DFT results

ZrW2O8 [P213] | vdW-DF3-opt2 | elastic constant C33 146 GPa | elastic constant C44 25.3 GPa | elastic constant C66 25.3 GPa [experiment: C44 26.2 GPa (alpha, cubic, single crystal, 300 K, pulse-echo ultrasound)]
Ag3Co2Sc3 [P-62m] | r²SCAN | elastic constant C33 125.0 GPa | elastic constant C44 39.47 GPa | Poisson's ratio (Hill average) 0.334 | longitudinal speed of sound in a polycrystal 4.686 km/s | transverse speed of sound in a polycrystal 2.338 km/s | elastic Debye temperature 303.6 K
AuMn3N [P-4m2] | PBEsol | elastic constant C33 263.7 GPa | elastic constant C44 79.15 GPa | highest zone-centre vibration of the computed cell 641.9 cm⁻¹ | largest spin moment on one atom 2.690 μB | Poisson's ratio (Hill average) 0.255 | longitudinal speed of sound in a polycrystal 4.838 km/s
cadmium silicon diphosphide [I-42d] | rVV10 | elastic constant C33 99.1 GPa | elastic constant C44 52.7 GPa | elastic constant C66 48.9 GPa
alpha-stannous selenide [Pnma] | SCAN | elastic constant C33 30.6 GPa | elastic constant C44 29.2 GPa | elastic constant C66 14.5 GPa
NaCaLaBr6 [P3] | HSE06 | elastic constant C33 45.61 GPa | elastic constant C44 19.26 GPa | Poisson's ratio (Hill average) 0.320 | longitudinal speed of sound in a polycrystal 3.380 km/s | transverse speed of sound in a polycrystal 1.738 km/s | elastic Debye temperature 190.0 K
Mg2PbCl6 [P-31m] | r²SCAN | elastic constant C33 46.85 GPa | elastic constant C44 20.38 GPa | Poisson's ratio (Hill average) 0.318 | longitudinal speed of sound in a polycrystal 4.197 km/s | transverse speed of sound in a polycrystal 2.166 km/s | elastic Debye temperature 246.7 K
O12P3RbTi2 [R-3c] | PBE | elastic constant C33 214 GPa | elastic constant C44 76.1 GPa | elastic constant C66 48.9 GPa